First-principles data

Task: estimate the r2SCAN result for ZrNbNi (space group P21/m).
Answer: atomic volume 17.2 Å³ per atom

In the lab, unstrained C10H10O2S2 (C2/c) shows a volume of 10.54 Å³/atom (153 K, diffraction).
Task: estimate the r²SCAN+D3(BJ) result for C10H10O2S2 (space group C2/c) (-1.5% biaxial strain in the (010) plane).
Answer: atomic volume 10.1 Å³ per atom